{"formula": "Ag2ZnSnTe2S2", "sg": "Fmm2, No. 42", "xc": "HSE06 + spin-orbit coupling", "intrinsic carrier concentration at 300 K [cm^-3]": 5.5e+16, "intrinsic carrier concentration at 600 K [cm^-3]": 1.9e+18, "intrinsic carrier concentration at 900 K [cm^-3]": 9.1e+18}
{"formula": "rock-salt yttrium monosulphide", "xc": "LDA", "mean atomic volume [Å^3/atom]": 19.9, "expt.": "volume 20.65 Å³/atom (diffraction)"}
{"formula": "ScRhCuZn", "sg": "F-43m, No. 216", "xc": "r2SCAN", "spectral reflectance R(λ) at 450 nm [%]": 43, "spectral reflectance R(λ) at 550 nm [%]": 43, "spectral reflectance R(λ) at 633 nm [%]": 48, "spectral reflectance R(λ) at 650 nm [%]": 50}
{"formula": "Co8Au", "sg": "I4/mmm, No. 139", "xc": "r2SCAN", "net magnetization [μ_B/atom]": 1.65}
{"formula": "Hf3PdAl3Ge2", "sg": "P-62m, No. 189", "xc": "r2SCAN", "occupation n_4s per Ge atom": 1.2, "Ge 4s-band center vs. EF (occupied states) [eV]": -9.97, "occupation n_4p per Ge atom": 3.0, "Ge 4p-band center vs. EF (occupied states) [eV]": -4.06}
{"formula": "NdNiC2", "sg": "Amm2", "xc": "r2SCAN", "ΔHf [eV atom⁻¹]": -0.36}
{"formula": "neodymium ditelluride (NdTe2)", "sg": "P4/nmm, No. 129", "xc": "rVV10", "ΔHf [eV atom⁻¹]": -1.22}
{"formula": "Sc4CoZnGa2", "sg": "R-3m, No. 166", "case": "neutral Ga on the Sc site (Ga_Sc) (14-fold site), supercell size: 32 atoms", "xc": "vdW-DF-cx", "average DOS within approximately ±0.4 eV of the Fermi level [states/eV per atom]": 0.605, "spin polarization ratio near the Fermi energy [%]": -0.24, "net spin magnetic moment per cell [μB]": 2.126, "largest local spin magnetic moment μ_spin [μB]": 1.003}